Calculated properties

rhombohedral praseodymium orthochromite (PrCrO3) (No. 167)
functional: DFT (r2SCAN)
magnetic moment: 1.00 μB/atom

tetragonal Fe2Ge2Ho (No. 139)
functional: DFT (r2SCAN)
remark: 4f moments left out
magnetic moment: 1.05 μB/atom
observed: saturation moment per atom 1.94 μB (along c, 2 K, SQUID magnetisation at 55 kOe)

CaMn7O12 (Im-3)
functional: DFT (r2SCAN)
remark: not the ground state
magnetic moment: 1.35 μB/atom

Sb4AsTe7 (P-3m1)
functional: r²SCAN+rVV10
magnetic moment: 0.00 μB/atom